{"formula": "Fe4N (γ, Pm-3m, 5 atoms per cell, powder, in multiphase product, ammonia at 400 C, X-ray diffraction)", "source": "measured", "cell volume V [Å³]": 54.73}
{"formula": "MnGaIr2 (Fm-3m, Z = 4)", "source": "measured", "cell volume V [Å³]": 221.7}
{"formula": "La4RhMg (Gd4RhIn type, F-43m, Z = 16)", "source": "measured", "cell volume V [Å³]": 2968}
{"formula": "ZrCl2 (R3m, hexagonal axes, Z = 3, diffraction)", "source": "measured", "cell volume V [Å³]": 192}
{"formula": "MnSc2Se4 (cubic spinel, Fd-3m, 56 atoms per cell, 20 K, neutron powder diffraction)", "source": "measured", "cell volume V [Å³]": 1363}
{"formula": "Li3Sb (α, P63/mmc, 8 atoms per cell)", "source": "measured", "cell volume V [Å³]": 160}
{"formula": "SnS (orthorhombic layered, Pnma, 8 atoms per cell)", "source": "measured", "cell volume V [Å³]": 192.7}
{"formula": "Ba3LuB3O9 (P63cm, Z = 6, diffraction)", "source": "measured", "cell volume V [Å³]": 1328}
{"formula": "TeH8C4O2F4 (C2/c, Z = 4, 100 K, diffraction)", "source": "measured", "cell volume V [Å³]": 757.6}
{"formula": "MgV2O4 (magnesiocoulsonite, Fd-3m, Z = 8)", "source": "measured", "cell volume V [Å³]": 589.5}